Computed values

PBEsol+DMFT predicts that Fe1 Ga1 Ir2 Pd1 Ti2 Zn1 (space group I212121, orthorhombic) (uniaxial strain ε = -2.4% along [100]) has a linear specific heat coefficient γ of 13.136 mJ/(mol K²).
r2SCAN predicts that Ni7IrZn4 (space group P-1) has a convex hull distance ΔE_hull of 39 meV atom⁻¹, a cohesive energy (E_coh) of 3.93 eV/atom, a DOS at EF of 0.75 per eV per atom, a Sommerfeld constant without mass enhancement of 21.2 mJ/(mol K²), a ρ of 10.37 g/cm^3 and a DFT+SOC formation energy of -0.137 eV/atom.
r2SCAN predicts that Co1 H3 K1 (space group P63/mmc, hexagonal) has a convex hull distance ΔE_hull of 0.0 meV atom⁻¹, a cohesive energy (E_coh) of 2.75 eV/atom, a DOS at EF of 0.06 per eV per atom, a Sommerfeld constant without mass enhancement of 0.70 mJ/(mol K²) and a ρ of 2.72 g/cm^3.
r2SCAN predicts that Cu3 Ga1 La2 (space group Fmmm, orthorhombic) has a convex hull distance ΔE_hull of 37 meV atom⁻¹, a cohesive energy (E_coh) of 4.04 eV/atom, a DOS at EF of 0.87 per eV per atom, a Sommerfeld constant without mass enhancement of 12.30 mJ/(mol K²) and a ρ of 6.89 g/cm^3.
r2SCAN predicts that Hf4 Ni1 Zn1 (space group P4/mcc, tetragonal) has a convex hull distance ΔE_hull of 45 meV atom⁻¹, a cohesive energy (E_coh) of 5.48 eV/atom, a DOS at EF of 1.21 per eV per atom, a Sommerfeld constant without mass enhancement of 17.10 mJ/(mol K²), a ρ of 12.5 g/cm^3 and a DFT+SOC formation energy of -0.228 eV/atom.
r2SCAN+U gives In2 O6 Sc1 V1 (space group R3, rhombohedral) a phonon contribution to the entropy (T = 50 K) of 10 J/(mol K), a phonon contribution to the entropy (T = 100 K) of 41 J/(mol K), a phonon contribution to the entropy (T = 200 K) of 120 J/(mol K), a phonon contribution to the entropy (T = 298 K) of 190 J/(mol K), a phonon contribution to the entropy (T = 600 K) of 342 J/(mol K) and a phonon contribution to the entropy (T = 1000 K) of 465 J/(mol K).
PBEsol+DMFT predicts that Au1 Ni2 Pb1 (space group Fm-3m, cubic) has a linear specific heat coefficient γ of 7.980 mJ/(mol K²).
r2SCAN gives Ca6In5N (space group R-3c) a convex hull distance ΔE_hull of 57 meV atom⁻¹, a cohesive energy (E_coh) of 3.09 eV/atom, a DOS at EF of 0.46 per eV per atom, a Sommerfeld constant without mass enhancement of 13.0 mJ/(mol K²) and a ρ of 4.15 g/cm^3.
r2SCAN predicts that Ga2 Mn1 Nb6 (space group P-62m, hexagonal) has a convex hull distance ΔE_hull of 68 meV atom⁻¹, a cohesive energy (E_coh) of 5.47 eV/atom, a DOS at EF of 0.73 per eV per atom, a Sommerfeld constant without mass enhancement of 15.57 mJ/(mol K²) and a ρ of 8.28 g/cm^3.
r2SCAN gives alpha-tungsten carbide (WC) a volume V at room temperature of 10.48 Å³/atom, a density at room temperature of 15.51 g/cm^3, a bulk modulus K0 in the static approximation of 401 GPa, an incompressibility at 0 K of 394 GPa, an incompressibility at room temperature of 392 GPa and a heat capacity Cp at room temperature of 35.4 J/(mol K). Experiment gives it a volume of 10.38 Å³/atom (diffraction), a density of 15.5 g/cm³ (ceramic, typical value), a bulk modulus of 439 GPa (hexagonal) and a heat capacity of 36 J/(mol K) (298 K).
r2SCAN gives CuAl with 2 of 10 Cu atoms replaced by Pt and 1 of 10 Al atoms by Bi (remark: it fails the test of stability) a ΔV/V on formation from the elements of -1.96 %, a formation energy relative to the pure elements of -0.330 eV/atom and an energy relative to competing phases of 0.11 eV/atom.
r2SCAN gives Sc1 Y1 (space group Cm, monoclinic) a convex hull distance ΔE_hull of 42 meV atom⁻¹, a cohesive energy (E_coh) of 4.03 eV/atom, a DOS at EF of 0.80 per eV per atom, a Sommerfeld constant without mass enhancement of 3.78 mJ/(mol K²) and a ρ of 3.82 g/cm^3.